Computed values

[HSEsol] kotulskite (palladium monotelluride) in P63/mmc: calculated band gap = 0.0 eV; vs experiment: band gap 0 eV (a metal, no gap)
[r2SCAN+U] Ba2CeSbO6 in C2/m: energy above hull = 0.0 meV/atom, density = 6.59 g/cm³
[r2SCAN+rVV10] Na2HgTe2 in Ibam: electron effective mass = 0.34 electron masses
[r2SCAN and HSE06] Mn4P6ON12 in I-43m: static dielectric constant = 9
[r2SCAN-L] cesium cadmium chloride (CsCdCl3) in P63/mmc: calculated smallest direct gap = 4.052 eV; vs experiment: CsCdCl3 (hexagonal perovskite, P63/mmc): optical gap 5.13 eV (nanostructure, diffuse reflectance UV-vis)
[PBEsol] Ba2MgTeO6 in Fm-3m: static dielectric constant = 15
[r2SCAN+rVV10] Cs2RbSrBr5 in Immm: formation energy = -2.1 eV per atom
[r2SCAN] ZrTi2AuC in P4/mmm: formation energy = -0.7 eV per atom
[r2SCAN] Hf2CoB2 in P4/mbm: volume = 12 Å³ per atom
[r2SCAN] Ga2SiS in I-42d: largest longitudinal e = 0.46 C/m², largest longitudinal d = 4.3 pC/N, largest shear d = 8.1 pC/N, size of hydrostatic d = 0.0 pC/N, largest longitudinal g = 34.3 mV m/N, largest thickness coupling k2 = 1.2 %
[r2SCAN] Hf2Zr3Al in Pmc21: interband ε2 (3 eV) = 16, interband ε2 (5 eV) = 7.6
[r2SCAN+rVV10] Y5HfSb6 in C2/m: field gradient Vzz (Hf) = 0.58 ×10²¹ V/m², field gradient's asymmetry (Hf) = 0.02, quadrupole coupling size (Hf) = 46.9 MHz, highest NQR line (Hf) = 10.1 MHz